First-principles data

Q: What does DFT (r2SCAN) give for orthorhombic Zr$_4$O$_5$N$_2$ in No. 42?
A: The bulk modulus is 208 GPa.

Q: What does DFT (r2SCAN) give for hexagonal Ru$_3$Mo in No. 187 (300 K)?
A: The median free path (heat carriers) is 26 nm, the median speed (heat carriers) is 2.1 km/s and the median lifetime (heat carriers) is 12 ps.

Task: estimate the DFT (r2SCAN) result for spinel Co$_2$ZnS$_4$.
Answer: strongest infrared line 391 cm-1, strongest infrared line's intensity 123 km/mol, total infrared intensity 302 km/mol and highest polar longitudinal frequency 393 cm-1

Task: estimate the DFT (r2SCAN) result for tetragonal Fe$_4$ZrAs$_2$ in No. 136.
Answer: states at the Fermi level 0.57 per eV per atom

Task: estimate the r2SCAN+rVV10 result for a-Si$_{0.57}$Al$_{0.23}$B$_{0.12}$Ba$_{0.08}$O$_{0.73}$N$_{0.68}$ (remark: a learned potential made the glass).
Answer: electronic dielectric constant 3.14 and static dielectric constant 7.75

Q: What does DFT (r2SCAN) give for the (100) surface of Li2CaGeSe4 in I-42m?
A: The surface energy is 0.33 J/m2.

Q: What does DFT (r2SCAN) give for tetragonal Al$_4$Rh$_5$Cr in No. 123?
A: The states at the Fermi level is 0.49 per eV per atom.

Q: What does hybrid DFT (HSE06) give for monoclinic Pd$_4$Zr$_2$HfSb$_4$ in No. 6?
A: The calculated band gap is 0.00 eV.

Q: What does vdW-DF2 give for In2Ga3As5 in Cm?
A: The volume is 28.5 Å³/atom.

Q: What does rMS-RPBEl give for Mg2HfSbO6 in R3 (remark: doubtful: the average over energy may be far from the value at the Fermi level itself, and can even change the other way)?
A: The density of states within about 0.2 eV of the Fermi level is 0.416 states/eV per atom.

Task: estimate the DFT (r2SCAN) result for hexagonal AlMnSm$_3$S$_7$ in No. 173.
Answer: distance to the next valence band of its spin 0.00 eV

Task: estimate the HSE06+D3(BJ) result for triclinic C$_3$H$_5$N$_9$ in No. 2 (under an applied pressure of 1.5 GPa).
Answer: calculated band gap 4.43 eV

Task: estimate the MACE-MPA-0 (machine-learned potential) result for rhombohedral CoFe$_3$Cr$_4$Mn$_3$Si$_5$ in No. 160.
Answer: elastic Debye temperature 548.0 K

Task: estimate the r2SCAN+rVV10 result for tetragonal SnSrCl$_4$ in No. 119.
Answer: energy above hull 112 meV/atom, cohesive energy 3.74 eV/atom, density 2.81 g/cm³ and formation energy with spin-orbit coupling -1.962 eV/atom

Task: estimate the WC result for D019 SnV$_3$ (-1.5% (0001) biaxial strain).
Answer: calculated band gap 0.00 eV
Experiment gives unstrained SnV3 (Pm-3n) a band gap of 0 eV (a metal, no gap).

Task: estimate the MACE-MPA-0 (machine-learned potential) result for orthorhombic Bi$_4$Mg$_2$EuSr in No. 63.
Answer: shear modulus (Hill average) 20.77 GPa, Young's modulus (Hill average) 51.22 GPa, highest zone-centre vibration of the computed cell 236.9 cm⁻¹, energy of mixing from EuMgBi2 and SrMgBi2 in the I4/mmm structure 3.232 meV/atom, Poisson's ratio (Hill average) 0.233 and longitudinal speed of sound in a polycrystal 2.855 km/s

Q: What does DFT (r2SCAN) give for tetragonal Sn$_5$Ir$_4$Hf$_4$MgLi$_6$ in No. 82?
A: The net magnetic moment is 0.00 μB/atom.

Q: What does r2SCAN+U give for cubic ZrMnSr$_2$O$_6$ in No. 225?
A: The field gradient's asymmetry (Zr) is 0.00, the quadrupole coupling size (Zr) is 0.028 MHz, the highest NQR line (Zr) is 0.008 MHz, the field gradient Vzz (O) is 5.47 ×10²¹ V/m², the field gradient's asymmetry (O) is 0.01 and the quadrupole coupling size (O) is 3.39 MHz.

Task: estimate the DFT (r2SCAN) result for trigonal Ga$_3$ZnY$_2$ in No. 156.
Answer: unscreened plasma energy of free electrons 4.19 eV, least unscreened plasma energy over polarisations 4.13 eV, lowest plasmon 14.07 eV, sunlight absorbed by an opaque piece 45 %, daylight through a 10 nm film 23 % and width of hyperbolic range 0.00 eV

Task: estimate the DFT (r2SCAN) result for rhombohedral PaLiCSe in No. 166.
Answer: formation energy -1.13 eV/atom

Q: What does hybrid DFT (HSE06) give for a neutral P vacancy in Ba3As2P in P-62m (36-atom cell, from the pure elements) (remark: doubtful: it includes the strain energy of another functional's geometry)?
A: The formation energy is 2.37 eV.

Task: estimate the r2SCAN+rVV10 result for monoclinic Y$_6$Sb$_3$AsSe$_2$ in No. 12.
Answer: interband ε2 (0.5 eV) 0.78, interband ε2 (0.75 eV) 0.78, interband ε2 (1 eV) 0.71, interband ε2 (1.25 eV) 2.2, interband ε2 (1.5 eV) 4.1 and interband ε2 (2 eV) 6.6

Task: estimate the r2SCAN+U result for AcMo3(BO3)4 in R32.
Answer: electrons per atom (filled shells, Ac 6d) 1.0, band centre from the valence band top (filled shells, Ac 6d) -4.24 eV, electrons per atom (filled shells, Ac 5f) 0.4, band centre from the valence band top (filled shells, Ac 5f) -3.85 eV, electrons per atom (filled shells, Mo 4d) 4.0 and band centre from the valence band top (filled shells, Mo 4d) -2.40 eV

Task: estimate the DFT (r2SCAN) result for rhombohedral cobalt(III) sulfide in No. 167.
Answer: elastic constant (C11) 275 GPa, elastic constant (C12) 77.4 GPa, elastic constant (C13) 96.8 GPa, elastic constant (C33) 213 GPa, elastic constant (C44) 118 GPa and elastic constant (C14) -14.6 GPa